When RuOCl2F (space group C2/m, #12) is calculated with r²SCAN+rVV10, the mean atomic volume is 18.4 Å3/atom.

When Ca3Hf3Cd2C2 (space group P-4m2, #115) ((001) biaxial strain, ε = -1.5%) is calculated with DFT (r2SCAN), the elastic strain energy is 4.497 meV/atom and the mean in-plane stress σ∥ (positive = tensile) is -2.509 GPa.

When Tc3Al (space group P63/mmc, #194) is calculated with isotropic Eliashberg theory in PBEsol, the superconducting transition temperature from isotropic Eliashberg theory is 14.8 K.

When Ru4AlSi3 (space group Im-3m, #229) is calculated with DFT (r2SCAN) (remark: doubtful: it includes the strain energy of another functional's geometry), the enthalpy of formation is -0.72 eV per atom.

When Ti3PdO (space group Pm-3m) is calculated with r²SCAN+rVV10, the magnetic moment is 0.20 μB/atom.

When Cs2CuZn2Se4 (space group Ibam) is calculated with r²SCAN+rVV10, the mean atomic volume is 27.6 Å3/atom.

We ran DFT (PBEsol) on γ′-Fe3PtN and found that its magnetic moment is 1.57 μB/atom. Measurements on it find a saturation moment per atom of 1.58 μB (fcc).

We ran DFT (r2SCAN) on Ni6Fe3Si3O16 (space group C2, #5) and found that its mean atomic volume is 9.6 Å3/atom.

We ran DFT (r2SCAN) on LuMgBC2 (space group R3m, #160) and found that its magnetic moment is 0.00 μB/atom.

We ran r²SCAN+rVV10 on In2SbPo2 (space group P-3m1, #164) and found that its magnetic moment is 0.00 μB/atom.

We ran VASP (PBEsol with hybrid band edges) on CuScO2, doped with 10^19.6 cm⁻³ Mg, grown at 450 °C with anion share 1 and copper share 0.5 and 10^−0.5 bar of hydrogen, annealed at 450 °C (remark: hydrogen from H2 or its compound with the anion, whichever gives it the lower chemical potential) and found that its acceptor binding energy is 0.256 eV.

We ran DFT (r2SCAN) on rhombohedral lanthanum aluminium oxide and found that its effective hole mass mh* along the direction of largest mass is 1.91 m_0, its splitting between the top two valence bands at the VBM is 0.96 eV, its minimum energy separation to the next conduction band for states near the CBM is 0.00 eV, its smallest energy separation to the next band among states near the valence band maximum is 0.01 eV, its splitting between the spin-up and spin-down conduction band minima is 0.00 eV and its abs(Ev↑ − Ev↓) is 0.00 eV.

We ran DFT (r2SCAN) on SrLaVTcO6 (space group P21, #4) and found that its energy of the lowest non-ferromagnetic order relative to the ferromagnetic state is -209 meV per magnetic atom.

We ran DFT (PBE) on CaLi (space group Pm-3m, #221) and found that its mean atomic volume is 31.3 Å3/atom.

When PbB2O3F2 (space group P31m, #157) is calculated with DFT (r2SCAN), the εs is 12.7.

When Cs2TlScF6 (space group P21/c) is calculated with DFT (r2SCAN), the density is 5.09 g/cm^3, the formation energy ΔEcp relative to the most competing phases is -5 meV/atom and the E_coh is 4.62 eV per atom.

We ran r²SCAN+rVV10 on Ba3SnS4 (space group R3m) and found that its me* is 0.86 m_0.

When NaBH4S4 (space group Cc, #9) is calculated with DFT (r2SCAN), the mean atomic volume is 17.8 Å3/atom.

We ran DFT (PBEsol) on ScHfN2 (space group I41/amd, #141) (wavelength: 633, thickness: 10) and found that its CIELAB a* is 32, its CIELAB b* is 58, its CIELAB chroma C*ab is 67, its planar-surface αs is 29 %, its visible light transmittance of a film 10 nm thick is 91 % and its width of the photon-energy range with indefinite permittivity is 0.00 eV.

When Rb2Ag(CN)2 (space group P-1, #2) (gap: HSE06, wavelength: 589, thickness: 500) is calculated with HSE06 (with PBE's spin-orbit coupling added), the calculated direct–fundamental bandgap difference ΔEg with spin-orbit coupling (SOC) is 0.04 eV.

We ran r²SCAN+rVV10 on Cs2Te3 (space group Immm, #71) and found that its density is 5.03 g/cm^3, its formation energy ΔEcp relative to the most competing phases is -15 meV/atom and its E_coh is 2.74 eV per atom.

We ran an optimally tuned hybrid (PBE-based, with a spin-orbit correction) on LiBaPb2MgF9 (space group Cm, #8) and found that its calculated energy difference ΔEg between the smallest direct and fundamental band gaps using the optimally tuned (OT) hybrid is 0.09 eV.

We ran DFT (r2SCAN) on Ni3Fe2GeO8 (space group R-3m, #166) and found that its calculated smallest direct band-gap energy Eg,dir is 1.43 eV.

We ran DFT (PBE) on C14 Laves phase DyMg2 (space group P63/mmc, #194) and found that its mean atomic volume is 25.9 Å3/atom. As measured, DyMg2 (P63/mmc) has a volume of 25.53 Å³/atom (diffraction).